Benchmark for hexagonal ZrRuAs

Lattice constant c
- lab: 3.891 Å
- calculated, r2SCAN meta-GGA: 3.921 Å
- calculated, DFT (PBEsol): 3.89 Å

Superconducting temperature
- lab: 8 K (Fe2P type)
- calculated, isotropic Eliashberg theory in PBEsol: 14.5 K

Lattice constant a
- lab: 6.586 Å
- calculated, DFT (PBEsol): 6.558 Å
- calculated, r2SCAN meta-GGA: 6.599 Å